Within r2SCAN+U, NbNiO4 in No. 109 is found to have a shear modulus of 85.3 GPa, an E-modulus of 221 GPa, a Poisson ratio (ν) of 0.30, a crystallographic density D_x of 5.56 g cm⁻³, a hydrostatic bulk modulus of 179 GPa and a universal anisotropy factor A_U of 1.6.
Within r2SCAN on a learned potential's paths, Ga migration by the interstitial mechanism in YTi2Ga4 in I4/mmm (path: the easiest that leads in all three directions) is found to have an activation energy for migration in all three dimensions of 0.20 eV.
Within r2SCAN, RuSc3Si3 in No. 62 is found to have a ħω_p of 1.90 eV, an rms Fermi velocity ⟨v_F²⟩^(1/2) of 2.26 ×10⁵ m/s, a bulk resistivity × electron mean free path of 33.9 ×10⁻¹⁶ Ω m², a minimum unscreened plasma frequency of 1.17 eV, a highest plasma frequency ω_p in any direction of 2.68 eV and a resistivity × MFP along the best axis of 19.5 ×10⁻¹⁶ Ω m².
VAl in Cmmm was studied in r2SCAN, where its crystallographic density D_x equals 4.45 g cm⁻³, its E_coh equals 4.44 eV atom⁻¹ and its DOS at the Fermi level equals 0.37 per eV per atom.
Within r2SCAN, Ga10O20PdSr3 in No. 12 is found to have an ion-clamped dielectric constant of 3.64, a lattice contribution to the permittivity ε_latt of 10.7, an optical refractive index of 1.91, a Δn of 0.098, a normal-incidence reflectivity from ε_∞ of 0.098 and an α_e of 49.2 Å³ per formula unit.
Within r2SCAN+rVV10, MgZnSnO4 in P4122 is found to have an average volume per atom of 11.4 Å^3/atom.
Within CAM-B3LYP+SOC, Na2O6SnTe in No. 148 is found to have an average volume per atom of 11.4 Å^3/atom. In experiments on Na2O6SnTe (P21/c), the volume is 11.35 Å³/atom (diffraction).
Within SevenNet-0 (machine-learned potential), Cl6Rb3Y in No. 148 is found to have a C11 of 19.26 GPa, a C12 of 14.12 GPa, a C13 of 8.58 GPa, a C33 of 26.78 GPa and a C44 of -8.87 GPa.
Within r2SCAN+U, Tm2V2O7 in Fd-3m is found to have an E_f of -3.26 eV atom⁻¹.
Ag5Mg2Sn in No. 55 was studied in r2SCAN, where its K_0 equals 81 GPa.
LiSnS2 in R-3m was studied in r2SCAN, where its elastic stiffness constant C11 equals 103 GPa, its elastic stiffness constant C12 equals 36.8 GPa, its elastic stiffness constant C13 equals 25.3 GPa, its elastic stiffness constant C33 equals 81.9 GPa, its elastic stiffness constant C44 equals 29.8 GPa and its elastic stiffness constant C14 equals 0.6 GPa.
La2Ni2Sn in No. 65 was studied in r2SCAN, where its Fermi-level density of states g(E_F) in the presence of SOC equals 0.75 per eV per atom.
Within r2SCAN, YPtGe in P-6m2 is found to have a width of the hyperbolic region of 0.00 eV and a mean imaginary part of the interband dielectric function from 800 to 2500 nm of 16.
Within r2SCAN+U shifted to the HSE06 gap, Fe2P2O7 in P-1 is found to have a static refractive index n(0) of 1.73, an ion-clamped dielectric constant of 2.98, an index of refraction n for 589 nm light of 1.74, a birefringence in the long-wavelength limit of 0.030, a refractive-index anisotropy at 589 nm of 0.033 and an Abbe value of 55.
Within HSE06, aluminum orthoborate in No. 12 is found to have a calculated minimum direct band gap of 8.16 eV.
Cs2K2Cu3Ag in Pmm2 was studied in r2SCAN, where its DOS within ~0.4 eV of E_F equals 0.358 states/eV per atom, its maximum zone-centre phonon frequency ω_max of the modelled cell equals 233.6 cm-1 and its mixing energy relative to Cs4Cu3Ag and K4Cu3Ag in the Pmm2 structure equals 14.75 meV per atom.
a (010)-oriented ordered Mg0.5Cd0.5Se surface in No. 8 (thickness t = 10.6 Å) was studied in optB86b-vdW (remark: doubtful: it includes the strain energy of another functional's geometry), where its specific surface energy equals 0.53 J m-2.
Scandium on the barium site in BaO10Sc2Si3 in No. 11 was studied in r2SCAN with HSE06 band edges, where its PL FWHM (300 K, hole capture, initial charge 0) equals 0.68 eV.
Within r2SCAN+rVV10 with HSE06 band edges, F-43m InSb(110) on an I-42d ZnSnSb2(110) substrate (remark: not checked against measurements) is found to have a valence band step from ZnSnSb2 to InSb of -0.05 eV and a conduction band step from ZnSnSb2 to InSb of -0.32 eV.
Conduction electrons in MgSmTl in No. 189 was studied in r2SCAN with spin–orbit coupling (remark: The undoped crystal's own electrons and holes change the coefficient by 10 μV/K or more up to 10²⁰ per cm³ at 300 K, up to 10²¹ at 600 K and up to 10²¹ at 900 K, and the second set's often at heavier doping and lower temperature too. Those values hang on the overlap, and on giving electrons and holes the same relaxation time. r2SCAN can close a real gap. In the DFT code and without spin-orbit coupling, HSE06 gives these bands no gap), where its max. power factor/τ (T = 300 K) equals 6.4 ×10¹⁰ W/(m K² s), its max. power factor/τ (T = 600 K) equals 19 ×10¹⁰ W/(m K² s) and its max. power factor/τ (T = 900 K) equals 22 ×10¹⁰ W/(m K² s).
GeNa2PuSe4 in No. 10 was studied in r2SCAN+rVV10, where its average volume per atom equals 24.7 Å^3/atom.
Within a learned potential, amorphous Sr42Si37Al21 oxynitride with 37% N is found to have a dens. of 3.628 g cm⁻³, an atomic density of 68.239 atoms/nm³ and a coordination number averaged over all cations of 5.133.
Within HSE06 with spin–orbit coupling, mobile holes (h⁺) in P2Sr2Zn in No. 36 is found to have an absolute Seebeck coefficient S(T = 300 K) at doping level N = 1e+18 cm⁻³ of 422 μV K⁻¹, an absolute Seebeck coefficient S(T = 300 K) at doping level N = 1e+19 cm⁻³ of 232 μV K⁻¹, an absolute Seebeck coefficient S(T = 300 K) at doping level N = 1e+20 cm⁻³ of 93 μV K⁻¹ and an absolute Seebeck coefficient S(T = 300 K) at doping level N = 1e+21 cm⁻³ of 43 μV K⁻¹.
Within r2SCAN+D3(BJ), C2HgN2Se2 in No. 12 (at 1 GPa) is found to have a calculated E_g^dir of 2.273 eV.
HfO6RhSr2 in No. 14 was studied in r2SCAN, where its largest atomic magnetic moment equals 0.50 Bohr magnetons, its saturation magnetization equals 0.09 T and its energy by which FM order is favored over the best competing order equals 23 meV per magnetic atom.
Within r2SCAN, ZrO2 with a crystalline ZrN overlayer, with 2 O/nm² at the interface (remark: a learned potential made the glass) is found to have an electrode work function (WF) after interface cleavage of 4.649 eV and a work per unit area to separate the interface without relaxation of 4.113 J m-2.
Within r2SCAN, CuHf3Si3 in No. 12 is found to have an E_f of -0.76 eV atom⁻¹.
LaNNiSn in No. 129 was studied in LDA (remark: doubtful: it includes the strain energy of another functional's geometry), where its E_f equals -0.83 eV atom⁻¹.
Within PBEsol, C2MoY in No. 194 (at the lattice parameters of ScMoC2) is found to have a DOS within ~0.2 eV of E_F of 0.392 states/eV per atom.
Mobile holes (h⁺) in O5SiSnSr in No. 15 was studied in r2SCAN with spin–orbit coupling, where its absolute Seebeck coefficient S(T = 600 K) at doping level N = 1e+18 cm⁻³ equals 750 μV K⁻¹, its absolute Seebeck coefficient S(T = 600 K) at doping level N = 1e+19 cm⁻³ equals 552 μV K⁻¹, its absolute Seebeck coefficient S(T = 600 K) at doping level N = 1e+20 cm⁻³ equals 353 μV K⁻¹ and its absolute Seebeck coefficient S(T = 600 K) at doping level N = 1e+21 cm⁻³ equals 154 μV K⁻¹.
MgNiO2 in Pmmm was studied in PBEsol, where its average volume per atom equals 9.0 Å^3/atom.
Ba3Lu4O9 in No. 146 was studied in r2SCAN, where its minimum Lu–O interatomic distance equals 2.16 angstrom and its minimum Ba–O interatomic distance equals 2.69 angstrom.